DFT results

With HSE06+BSE, we obtain for Sr2ZnO2Cl2 (space group C2/m) a binding energy of the lowest direct exciton of 0.884 eV and a refractive index at 589 nm with excitons of 1.969.

Calculations on trigonal ZrAs2O6F2 (space group P-3m1) with G0W0+BSE yield a binding energy of the lowest direct exciton of 1.305 eV, an energy of the lowest bright exciton of 6.629 eV and a refractive index at 589 nm with excitons of 1.690.

With HSE06+BSE, we obtain for tetragonal TiGeO4 (space group I-4) (-0.75% (001) biaxial strain) a binding energy of the lowest direct exciton of 2.241 eV, an energy of the lowest bright exciton of 4.386 eV and a refractive index at 589 nm with excitons of 1.739.

With HSE06+BSE, we obtain for trigonal BaCa2MgSnSiO8 (space group P3) a binding energy of the lowest direct exciton of 0.851 eV, an energy of the lowest bright exciton of 4.176 eV and a refractive index at 589 nm with excitons of 1.951.

In experiments on unstrained MgMoO4 (C2/m), the refractive index is 1.84 (powder, at 589 nm, greatest principal value, grain immersion in white light). With HSE06+BSE, we obtain for beta-MgMoO4 (space group C2/m) (-2.25% (001) biaxial strain) a binding energy of the lowest direct exciton of 2.127 eV, an energy of the lowest bright exciton of 4.275 eV and a refractive index at 589 nm with excitons of 1.942.

With HSE06+BSE, we obtain for cubic Cs2RbScF6 (space group Fm-3m) a binding energy of the lowest direct exciton of 2.598 eV, an energy of the lowest bright exciton of 6.333 eV and a refractive index at 589 nm with excitons of 1.548.

In the lab, LiAlO2 (phase not stated) at ambient pressure shows a refractive index of 1.6038 (at 589 nm, least principal value). With HSE06+BSE, we obtain for hexagonal LiAlO2 (space group P6_3/mmc) (at 12 GPa) a binding energy of the lowest direct exciton of 0.650 eV, an energy of the lowest bright exciton of 5.489 eV and a refractive index at 589 nm with excitons of 1.763.

With HSE06+BSE, we obtain for tetragonal Hf2ZrSiO8 (space group P-42m) a binding energy of the lowest direct exciton of 0.870 eV, a reflectance at 589 nm of 12.74 % and a refractive index at 589 nm of 2.110.